Calculated properties

- Mn2Pt5Co in P3m1: DFT-r2SCAN calculated Eg 0.00 eV
- FeZnSn2O6 in R3: DFT-HSE06 (remark: doubtful: the cell's symmetry or starting geometry may have kept it from a lower structure) calculated Eg 0.00 eV
- triclinic K2AgPuCl8 in P-1: r2SCAN+U calculated Eg 0.63 eV
- cubic Nb3CrC4 in Pm-3m, +2% (001) biaxial strain: DFT-r2SCAN calculated Eg 0.00 eV
- orthorhombic NiGaCrO4 in Imma: DFT-HSE06 calculated Eg 3.93 eV
- trigonal ErLu2N3 in P-3m1: DFT-HSE06 (remark: 4f levels left out) calculated Eg 0.88 eV
- monoclinic BaSr2CaS4 in P2/m: DFT-HSE06 calculated Eg 3.26 eV
- cubic LiMgAuSn in F-43m: DFT-HSE06 calculated Eg 0.00 eV
- triclinic C10H10FeN4O10 in P-1: DFT-HSE06 calculated Eg 2.43 eV
- cubic ScCoRuSn in F-43m: DFT-HSE06 calculated Eg 0.00 eV
- antifluorite dilithium oxide, (110) biaxial strain, ε∥ = -4.5%, ε⊥ = 0: DD-r2SCANH calculated Eg 8.71 eV; vs lab value: unstrained Li2O (Fm-3m): band gap 8.0 eV
- orthorhombic Sc3TiB8 in Fmmm: DFT-r2SCAN calculated Eg 0.00 eV
- fergusonite lutetium orthoniobate, +2.4% uniaxial deformation along [100], cell otherwise fixed: SCAN+rVV10 calculated Eg 4.12 eV
- trigonal Ca2Au2AsSb(11-20) surface in P3m1, film 9.0 angstroms in thickness: DFT-HSE06 calculated Eg 1.60 eV
- monoclinic K2SnSeTe in P2_1/m: evGW0@PBEsol calculated Eg 1.80 eV
- rhombohedral InGa2AlO6 in R-3, at 10 GPa: HSEsol calculated Eg 4.67 eV
- SrCa3Ru2O8 in Iba2: DFT-r2SCAN calculated Eg 0.00 eV
- HfTaV2Ge2 in P4mm: PBEsol+DMFT calculated Eg 0.00 eV
- B3NP2 in Imm2: DFT (LDA) calculated Eg 0.70 eV
- FePt2Cu in I4/mmm: DFT-r2SCAN calculated Eg 0.00 eV
- cubic perovskite rubidium lead trichloride in Pm-3m: DFT-HSE06 calculated Eg 2.65 eV
- trigonal TaHf7N4 in P3m1, +0.8% (0001) biaxial strain: r2SCAN+rVV10+SOC calculated Eg 0.00 eV
- cubic TiPdNiAl(110) surface in F-43m, film 12.8 angstroms in thickness: DFT-HSE06 calculated Eg 0.00 eV
- monoclinic CsRbLi3I5 in Cm: evGW0@r2SCAN calculated Eg 6.17 eV
- As2SSe2 in R-3m, sheet, 2 layers: HSE06+D3 calculated Eg 1.14 eV; vs lab value: bulk As2SSe2 (amorphous): optical gap 1.62 eV (298 K, photon energy where absorption coefficient is about 8 cm-1, optical transmission)
- rhombohedral As8Te3 in R-3m: DFT-HSE06 calculated Eg 0.00 eV
- cubic Fr2AgBiCl6 in Fm-3m: GAM calculated Eg 2.33 eV
- orthorhombic CsPOS2 in Pnna: DFT-HSE06 calculated Eg 4.67 eV
- Na2Si7As6 in C2/m: DFT-HSE06 calculated Eg 1.29 eV
- Ca2InNbO6 in P21/c: BLYP calculated Eg 3.21 eV
- trigonal Cs2LiGaCl6 in P-3m1: DFT-HSE06 calculated Eg 4.91 eV
- BaMgTaN3 in Cmcm: DFT-HSE06 calculated Eg 2.62 eV